crystal; symmetry; system; expt.; method; remark; result
TiGeO4; I-4m2; at 600 K; -; r2SCAN; -; "lattice thermal conductivity along the a axis 11 W/m·K; κL along b 11 W/m·K; lattice thermal conductivity along [001] 7.7 W/m·K"
Nb2NiSe2S4; C2/m; at 300 K; -; r2SCAN+rVV10; -; "phonon thermal conductivity 17 W/m·K; κL (isotopically pure) 17 W/m·K; lattice thermal conductivity at a grain size of 100 nm 8.7 W/m·K; phonon thermal diffusivity Dph 8.9 mm²/s; constant-volume heat capacity 1.87 MJ/(m³ K); heat-capacity-weighted anharmonic linewidth (% of frequency) 0.71"
Ca3MgSn2; Ibam; at 600 K; -; r2SCAN; -; "lattice thermal conductivity along the a axis 0.99 W/m·K; κL along b 0.97 W/m·K; lattice thermal conductivity along [001] 1.3 W/m·K"
defect stannite zinc gallium selenide; I-42m; at 600 K; -; r2SCAN; -; "lattice thermal conductivity along the a axis 4.6 W/m·K; κL along b 4.6 W/m·K; lattice thermal conductivity along [001] 4.0 W/m·K"
La2HfO5; C2/c; at 300 K; -; r2SCAN; -; "phonon thermal conductivity 2.8 W/m·K; κL (isotopically pure) 2.8 W/m·K; lattice thermal conductivity at a grain size of 100 nm 2.2 W/m·K; phonon thermal diffusivity Dph 1.2 mm²/s; constant-volume heat capacity 2.25 MJ/(m³ K); heat-capacity-weighted anharmonic linewidth (% of frequency) 4.1"
MnSc2Se2S2; Cm; at 300 K; -; r2SCAN; -; "lattice thermal conductivity along the a axis 1.9 W/m·K; κL along b 3.7 W/m·K; lattice thermal conductivity along [001] 2.2 W/m·K"
ordered GaAs0.75P0.25; P-43m; at 300 K; -; r2SCAN; -; "phonon thermal conductivity 38 W/m·K; κL (isotopically pure) 39 W/m·K; lattice thermal conductivity at a grain size of 100 nm 13 W/m·K; phonon thermal diffusivity Dph 22 mm²/s; constant-volume heat capacity 1.72 MJ/(m³ K); heat-capacity-weighted anharmonic linewidth (% of frequency) 0.57"
Ba3OSe2; C2/c; at 300 K; -; r2SCAN+rVV10; -; "lattice thermal conductivity along the a axis 0.57 W/m·K; κL along b 0.62 W/m·K; lattice thermal conductivity along [001] 0.67 W/m·K"
LiEuO2; Pnma; at 300 K; -; r2SCAN; -; "lattice thermal conductivity along the a axis 3.3 W/m·K; κL along b 3.6 W/m·K; lattice thermal conductivity along [001] 2.9 W/m·K"
SrCu2(TeO3)2Cl2; P2_1; at 600 K; -; r2SCAN; -; "phonon thermal conductivity 0.95 W/m·K; κL (isotopically pure) 0.95 W/m·K; lattice thermal conductivity at a grain size of 100 nm 0.87 W/m·K; phonon thermal diffusivity Dph 0.41 mm²/s; constant-volume heat capacity 2.34 MJ/(m³ K); heat-capacity-weighted anharmonic linewidth (% of frequency) 5.4"
Lu6RuO12; R-3; at 300 K; -; r2SCAN; "metallic, and in good metals electrons carry most of the heat; the lattice part leaves out scattering by electrons, so may be too high"; "phonon thermal conductivity 3.0 W/m·K; κL (isotopically pure) 3.0 W/m·K; lattice thermal conductivity at a grain size of 100 nm 2.1 W/m·K; phonon thermal diffusivity Dph 1.2 mm²/s; constant-volume heat capacity 2.64 MJ/(m³ K); heat-capacity-weighted anharmonic linewidth (% of frequency) 2.6"
GaAlS3; Cc; at 300 K; -; r2SCAN; -; "lattice thermal conductivity along the a axis 8.4 W/m·K; κL along b 6.6 W/m·K; lattice thermal conductivity along [001] 11 W/m·K"
niobium tetrachloride; C2/m; at 600 K; -; r2SCAN+rVV10; -; "phonon thermal conductivity 1.3 W/m·K; κL (isotopically pure) 1.3 W/m·K; lattice thermal conductivity at a grain size of 100 nm 1.1 W/m·K; phonon thermal diffusivity Dph 0.77 mm²/s; constant-volume heat capacity 1.66 MJ/(m³ K); heat-capacity-weighted anharmonic linewidth (% of frequency) 6.0"
Ca2Pd3O8; R-3m; at 600 K; -; r2SCAN; -; "phonon thermal conductivity 12 W/m·K; κL (isotopically pure) 12 W/m·K; lattice thermal conductivity at a grain size of 100 nm 8.0 W/m·K; phonon thermal diffusivity Dph 4.1 mm²/s; constant-volume heat capacity 2.97 MJ/(m³ K); heat-capacity-weighted anharmonic linewidth (% of frequency) 1.3"
SbTe; P-3m1; at 300 K; -; r2SCAN+rVV10; "metallic, and in good metals electrons carry most of the heat; the lattice part leaves out scattering by electrons, so may be too high"; "phonon thermal conductivity 1.4 W/m·K; κL (isotopically pure) 1.4 W/m·K; lattice thermal conductivity at a grain size of 100 nm 1.2 W/m·K; phonon thermal diffusivity Dph 1.1 mm²/s; constant-volume heat capacity 1.26 MJ/(m³ K); heat-capacity-weighted anharmonic linewidth (% of frequency) 2.9"
Ba2Mo3O10; C2/m; at 300 K; -; r2SCAN+U; -; "lattice thermal conductivity along the a axis 1.6 W/m·K; κL along b 1.4 W/m·K; lattice thermal conductivity along [001] 1.3 W/m·K"
ordered Mg0.5Zn0.5V2O5; Amm2; at 600 K; -; r2SCAN+U; -; "lattice thermal conductivity along the a axis 2.1 W/m·K; κL along b 3.0 W/m·K; lattice thermal conductivity along [001] 1.7 W/m·K"
cubic spinel zinc indate; -; at 300 K; -; r2SCAN; -; "phonon thermal conductivity 18 W/m·K; κL (isotopically pure) 18 W/m·K; lattice thermal conductivity at a grain size of 100 nm 7.9 W/m·K; phonon thermal diffusivity Dph 6.9 mm²/s; constant-volume heat capacity 2.62 MJ/(m³ K); heat-capacity-weighted anharmonic linewidth (% of frequency) 1.5"
PdPtF6; R-3; at 600 K; -; r2SCAN; -; "phonon thermal conductivity 4.2 W/m·K; κL (isotopically pure) 4.2 W/m·K; lattice thermal conductivity at a grain size of 100 nm 3.5 W/m·K; phonon thermal diffusivity Dph 1.4 mm²/s; constant-volume heat capacity 3.00 MJ/(m³ K); heat-capacity-weighted anharmonic linewidth (% of frequency) 6.9"
Sr6Te5Se; C2/m; at 300 K; -; r2SCAN+rVV10; -; "lattice thermal conductivity along the a axis 6.3 W/m·K; κL along b 5.7 W/m·K; lattice thermal conductivity along [001] 6.4 W/m·K"
Zn3Al2Se6; R3; at 600 K; -; r2SCAN; -; "lattice thermal conductivity along the a axis 3.0 W/m·K; κL along b 3.0 W/m·K; lattice thermal conductivity along [001] 3.3 W/m·K"
CrVF6; R-3; at 300 K; -; r2SCAN+U; -; "lattice thermal conductivity along the a axis 11 W/m·K; κL along b 11 W/m·K; lattice thermal conductivity along [001] 17 W/m·K"
ordered Mg0.2Zn0.8Se; P3m1; at 300 K; -; r2SCAN; -; "lattice thermal conductivity along the a axis 14 W/m·K; κL along b 14 W/m·K; lattice thermal conductivity along [001] 8.8 W/m·K"
BaSm2PtO5; P4/mbm; at 300 K; -; r2SCAN; -; "phonon thermal conductivity 3.2 W/m·K; κL (isotopically pure) 3.2 W/m·K; lattice thermal conductivity at a grain size of 100 nm 2.6 W/m·K; phonon thermal diffusivity Dph 1.3 mm²/s; constant-volume heat capacity 2.38 MJ/(m³ K); heat-capacity-weighted anharmonic linewidth (% of frequency) 2.9"
Ca2MgP2; Cmc21; at 300 K; -; r2SCAN; -; "lattice thermal conductivity along the a axis 4.8 W/m·K; κL along b 3.0 W/m·K; lattice thermal conductivity along [001] 3.8 W/m·K"
Ag2FeGaO4; P-3m1; at 300 K; -; r2SCAN+U; -; "lattice thermal conductivity along the a axis 19 W/m·K; κL along b 19 W/m·K; lattice thermal conductivity along [001] 27 W/m·K"
chromium(III) sulfide; P2_1/m; at 600 K; -; r2SCAN; -; "phonon thermal conductivity 5.9 W/m·K; κL (isotopically pure) 5.9 W/m·K; lattice thermal conductivity at a grain size of 100 nm 4.3 W/m·K; phonon thermal diffusivity Dph 2.6 mm²/s; constant-volume heat capacity 2.28 MJ/(m³ K); heat-capacity-weighted anharmonic linewidth (% of frequency) 1.7"
Cu3Nb2O8; P-1; at 300 K; thermal conductivity = 6.1 W/(m K) (polycrystal, 95% dense, 295 K, xenon flash); r2SCAN; -; "phonon thermal conductivity 3.6 W/m·K; κL (isotopically pure) 3.6 W/m·K; lattice thermal conductivity at a grain size of 100 nm 2.9 W/m·K; phonon thermal diffusivity Dph 1.5 mm²/s; constant-volume heat capacity 2.41 MJ/(m³ K); heat-capacity-weighted anharmonic linewidth (% of frequency) 3.3"
AlVSbO6; P4_2nm; at 600 K; -; r2SCAN+U; -; "lattice thermal conductivity along the a axis 8.5 W/m·K; κL along b 8.5 W/m·K; lattice thermal conductivity along [001] 10 W/m·K"
KAuSe2; P4/mbm; at 300 K; -; r2SCAN+rVV10; -; "phonon thermal conductivity 3.1 W/m·K; κL (isotopically pure) 3.1 W/m·K; lattice thermal conductivity at a grain size of 100 nm 2.4 W/m·K; phonon thermal diffusivity Dph 2.1 mm²/s; constant-volume heat capacity 1.48 MJ/(m³ K); heat-capacity-weighted anharmonic linewidth (% of frequency) 2.6"
Al2SeS2; I41md; at 600 K; -; r2SCAN+rVV10; -; "phonon thermal conductivity 2.4 W/m·K; κL (isotopically pure) 2.5 W/m·K; lattice thermal conductivity at a grain size of 100 nm 1.6 W/m·K; phonon thermal diffusivity Dph 1.5 mm²/s; constant-volume heat capacity 1.65 MJ/(m³ K); heat-capacity-weighted anharmonic linewidth (% of frequency) 2.8"
Ba2AlSbSe5; Cmc2_1; at 300 K; -; r2SCAN+rVV10; -; "phonon thermal conductivity 0.81 W/m·K; κL (isotopically pure) 0.82 W/m·K; lattice thermal conductivity at a grain size of 100 nm 0.73 W/m·K; phonon thermal diffusivity Dph 0.60 mm²/s; constant-volume heat capacity 1.36 MJ/(m³ K); heat-capacity-weighted anharmonic linewidth (% of frequency) 5.5"